Computed values

Nb3VO8 [Cmmm] / r2SCAN+U / volume: 11.5 Å³ per atom
Ti4C5 [I4/m] / r²SCAN / volume: 11.2 Å³ per atom
NaTl2SbBr6 [P21/c] / r2SCAN+rVV10 / volume: 32.0 Å³ per atom
Co4PtNi [P6/mmm], P = 9 GPa / EAM (force field) / volume: 11.0 Å³ per atom
Zr2SiAsTe2 [P-4m2] / r2SCAN+rVV10 / volume: 23.3 Å³ per atom
Ag2Te3Mo3O16 [C2] / r²SCAN / volume: 14.3 Å³ per atom; vs expt.: volume = 14.22 Å³/atom (293 K, diffraction)
NaCd2GaSe4 [I-4] / r²SCAN / volume: 27.9 Å³ per atom
Cs2RbYF6 [P-1] / r²SCAN / volume: 22.2 Å³ per atom; vs expt.: Cs2RbYF6 (Fm-3m): volume = 22.29 Å³/atom (diffraction)
cubic LaInO3 / r²SCAN / volume: 14.1 Å³ per atom; vs expt.: LaInO3 (Pnma): volume = 13.97 Å³/atom (295 K, diffraction)
Na2HgS2 [I4/mmm] / GGA-PBEsol / volume: 25.6 Å³ per atom
Mg0.75Cu0.25O [Fm-3m], random alloy / r²SCAN / volume: 9.4 Å³ per atom
Mo4SiO8 [F-43m] / r2SCANh / volume: 10.7 Å³ per atom
CsCuTeS3 [P2_13] / r2SCAN+rVV10 / volume: 31.1 Å³ per atom
C10H10I2N2Pd [C2/m] / r2SCAN+rVV10 / volume: 12.7 Å³ per atom; vs expt.: volume = 13.68 Å³/atom (293 K, diffraction)
Cu8P [I4/mmm] / r²SCAN / volume: 11.6 Å³ per atom
Zr2V2SSe7 [P3m1] / rev-vdW-DF2 / volume: 22.2 Å³ per atom